{"compound": "rhombohedral O3RuTi", "space_group": "R-3", "system": "neutral interstitial C (C_i), 40-atom cell", "method": "DD-RSH-CAM", "calculated largest gap near EF [eV]": 1.754, "calculated ε(lowest unoccupied) − ε(highest occupied) [eV]": 1.754}
{"compound": "α-cristobalite beryllium fluoride", "space_group": "P41212", "system": "Cl atom occupying a F lattice site (Cl_F), 1 in 16", "method": "evGW0@r²SCAN", "calculated largest gap near EF [eV]": 11.06, "calculated ε(lowest unoccupied) − ε(highest occupied) [eV]": 11.06}
{"compound": "monoclinic lithium peroxide", "space_group": "C2/m", "method": "r2SCAN meta-GGA", "calculated largest gap near EF [eV]": 3.284, "calculated ε(lowest unoccupied) − ε(highest occupied) [eV]": 3.284, "experimental value": "LiO (P63/mmc): optical gap = 3.0 eV (powder, 295 K, UV/Vis diffuse reflectance)"}
{"compound": "cubic Cl3FrTl", "space_group": "Fm-3m", "system": "Sn atom occupying a Tl lattice site (Sn_Tl) (site 1 of 2), 1 in 8", "method": "r2SCAN meta-GGA", "calculated largest gap near EF [eV]": 1.348, "calculated ε(lowest unoccupied) − ε(highest occupied) [eV]": 0.000}
{"compound": "Br6Ge2Pb", "system": "neutral Br monovacancy (V_Br) (next to 3 Ge) in a sheet, 27-atom cell", "method": "DFT-LDA", "calculated largest gap near EF [eV]": 1.577, "calculated ε(lowest unoccupied) − ε(highest occupied) [eV]": 0.000}
{"compound": "wurtzite InP", "space_group": "P63mc", "system": "Li substituting for In, 1 in 18", "method": "vdW-DF2", "calculated largest gap near EF [eV]": 0.590, "calculated ε(lowest unoccupied) − ε(highest occupied) [eV]": 0.000, "experimental value": "InP (P63mc): band gap = 1.42 eV (nanostructure, 300 K, photoluminescence)"}
{"compound": "Ca2H3Br", "space_group": "P-3m1", "method": "DD-r²SCANH", "calculated largest gap near EF [eV]": 3.542, "calculated ε(lowest unoccupied) − ε(highest occupied) [eV]": 3.542}
{"compound": "trigonal Pt5S4Se6", "space_group": "P-3m1", "system": "neutral Pt monovacancy (V_Pt) (site 3 of 3), 60-atom cell", "method": "HSE06+D3(BJ)", "calculated largest gap near EF [eV]": 0.251, "calculated ε(lowest unoccupied) − ε(highest occupied) [eV]": 0.251}
{"compound": "hexagonal gallium(III) nitride", "system": "Ca atom occupying a Ga lattice site (Ca_Ga), 1 in 18", "method": "HSE06 hybrid DFT", "calculated largest gap near EF [eV]": 2.646, "calculated ε(lowest unoccupied) − ε(highest occupied) [eV]": 0.000, "net spin magnetic moment per cell [μ_B]": 1, "largest local spin magnetic moment μ_spin [μ_B]": 0.165, "experimental value": "undoped GaN (2H, P63mc): band gap = 3.39 eV (direct)"}
{"compound": "cinnabar-type cadmium telluride", "method": "mTASK", "calculated largest gap near EF [eV]": 1.176, "calculated ε(lowest unoccupied) − ε(highest occupied) [eV]": 1.176, "experimental value": "CdTe (zinc blende, F-43m): band gap = 1.47 eV (298 K)"}